Computed values

ruthenia (space group P4<sub>2</sub>/mnm) (at 1.5 GPa) was studied in PBEsol, where its density of states within about 0.2 eV of the Fermi level equals 0.554 states/eV per atom, its Drude plasma energy (mean over directions) equals 3.649 eV, its Drude plasma energy (in the basal plane) equals 3.653 eV, its Drude plasma energy (along c) equals 3.641 eV, its resistivity times mean free path, ρλ (mean over directions) equals 11.73 10⁻¹⁶ Ω m² and its resistivity times mean free path, ρλ (in the basal plane) equals 12.00 10⁻¹⁶ Ω m². Experimentally, RuO2 (P42/mnm) at ambient pressure has a plasma energy of 5.22 eV (Drude term of Drude-Lorentz fit, bulk) and a plasma energy of 3.16 eV (in the basal plane, reflectivity).

PdNiSi<sub>2</sub> (space group P2<sub>1</sub>) (uniaxial [001] strain of -2.25%) was studied in optB88-vdW, where its density of states within about 0.2 eV of the Fermi level equals 0.317 states/eV per atom.

Within rev-vdW-DF2, LiTlO<sub>2</sub> (space group I4<sub>1</sub>/amd) (lattice fixed to that of LiScO<sub>2</sub>) is found to have a density of states within about 0.2 eV of the Fermi level of 0.062 states/eV per atom.

fluorite-type LaH2 (space group Fm-3m) was studied in PBE, where its density of states within about 0.2 eV of the Fermi level equals 0.327 states/eV per atom and its mean Fermi velocity equals 4.964 10⁵ m/s.

Within r2SCAN, Li2PdSb (space group F-43m) is found to have a density of states within about 0.2 eV of the Fermi level of 0.307 states/eV per atom and a mean Fermi velocity of 8.183 10⁵ m/s.

Within PBEsol, D022 tantalum trialuminide (space group I4/mmm) is found to have a density of states within about 0.2 eV of the Fermi level of 0.157 states/eV per atom, a mean Fermi velocity of 3.497 10⁵ m/s, a Drude plasma energy (mean over directions) of 1.979 eV, a Drude plasma energy (in the basal plane) of 1.930 eV, a Drude plasma energy (along c) of 2.072 eV and a resistivity times mean free path, ρλ (mean over directions) of 50.14 10⁻¹⁶ Ω m².

Within PBE, rock-salt hafnium(IV) carbide (space group Fm-3m) (-0.5% (110) biaxial strain) is found to have a density of states within about 0.2 eV of the Fermi level of 0.142 states/eV per atom, a Drude plasma energy (mean over directions) of 3.503 eV, a resistivity times mean free path, ρλ (mean over directions) of 27.97 10⁻¹⁶ Ω m², an energy relative to the unstrained cell of 1.090 meV/atom and a mean in-plane stress, positive in tension of -2.746 GPa.

Nb<sub>2</sub>CS MAX phase was studied in r2SCAN, where its density of states within about 0.2 eV of the Fermi level equals 0.427 states/eV per atom.

Within r2SCAN, SiPbN<sub>2</sub>F<sub>2</sub> (space group Cmmm) (remark: doubtful) is found to have a density of states within about 0.2 eV of the Fermi level of 0.092 states/eV per atom.

Within PBE, VTaC<sub>2</sub> (space group P-6m2) is found to have a density of states within about 0.2 eV of the Fermi level of 0.550 states/eV per atom and a mean Fermi velocity of 4.589 10⁵ m/s.

Cu2RhAg (space group P3m1) was studied in r2SCAN, where its density of states within about 0.2 eV of the Fermi level equals 0.701 states/eV per atom, its mean Fermi velocity equals 4.225 10⁵ m/s, its shear modulus (Hill average) equals 54.73 GPa, its Young's modulus (Hill average) equals 147.8 GPa, its elastic constant C11 equals 263.4 GPa and its elastic constant C12 equals 141.6 GPa.

MgCu2-type ZrW<sub>2</sub> ((110) biaxial strain, ε<sub>∥</sub> = +1%, ε<sub>⊥</sub> = 0) was studied in rev-vdW-DF2, where its density of states within about 0.2 eV of the Fermi level equals 0.471 states/eV per atom.

Within PBE, AgAlSi (space group P4/nmm) is found to have a density of states within about 0.2 eV of the Fermi level of 0.279 states/eV per atom.

dhcp aluminium was studied in PBE+SOC, where its density of states within about 0.2 eV of the Fermi level equals 0.407 states/eV per atom.

MoSi<sub>2</sub>C<sub>3</sub> (space group P3m1) was studied in PBEsol, where its density of states within about 0.2 eV of the Fermi level equals 0.242 states/eV per atom, its shear modulus (Hill average) equals 125.3 GPa, its Young's modulus (Hill average) equals 317.0 GPa, its elastic constant C11 equals 426.7 GPa, its elastic constant C12 equals 133.0 GPa and its elastic constant C13 equals 107.0 GPa.

Within r2SCAN, 3R-calcium disilicide (space group R-3m) (uniaxial [11-20] strain of +1.2%) is found to have a density of states within about 0.2 eV of the Fermi level of 0.189 states/eV per atom, a mean Fermi velocity of 4.096 10⁵ m/s, a Drude plasma energy (mean over directions) of 2.147 eV, a resistivity times mean free path, ρλ (mean over directions) of 50.27 10⁻¹⁶ Ω m², an energy relative to the unstrained cell of 1.146 meV/atom and a uniaxial stress, positive in tension of 1.383 GPa.

HgBa<sub>2</sub>CdO<sub>4</sub> (space group P4/mmm) was studied in PBEsol, where its density of states within about 0.2 eV of the Fermi level equals 0.165 states/eV per atom.

A free-standing 2D crystal of titanium(IV) selenide (parallel-stacked bilayer, Se on top of Se) was studied in PBE, where its density of states within about 0.2 eV of the Fermi level equals 0.289 states/eV per atom.

AuCu3-type YIn<sub>3</sub> (space group Pm-3m) (+0.5% (001) biaxial strain) was studied in LDA, where its density of states within about 0.2 eV of the Fermi level equals 0.437 states/eV per atom and its mean Fermi velocity equals 7.433 10⁵ m/s.

a PdNiGeSi(100) slab (space group Pmn2<sub>1</sub>) (5.0-Å-thick slab) was studied in PBE, where its density of states within about 0.2 eV of the Fermi level equals 0.395 states/eV per atom.

Within PBE, a RuNiGe<sub>2</sub>(100) slab (space group P2<sub>1</sub>) (14.3-Å-thick slab) is found to have a density of states within about 0.2 eV of the Fermi level of 0.467 states/eV per atom.

Within PBEsol, Ba (space group Im-3m) is found to have a density of states within about 0.2 eV of the Fermi level of 1.230 states/eV per atom, a mean Fermi velocity of 3.978 10⁵ m/s, a Drude plasma energy (mean over directions) of 3.042 eV and a resistivity times mean free path, ρλ (mean over directions) of 22.55 10⁻¹⁶ Ω m².

Within WC, B19 TiPt (space group Pmma) is found to have a density of states within about 0.2 eV of the Fermi level of 0.989 states/eV per atom and a mean Fermi velocity of 3.379 10⁵ m/s.

Pt<sub>3</sub>Ni<sub>2</sub> (space group P-3m1) was studied in r2SCAN, where its density of states within about 0.2 eV of the Fermi level equals 1.743 states/eV per atom.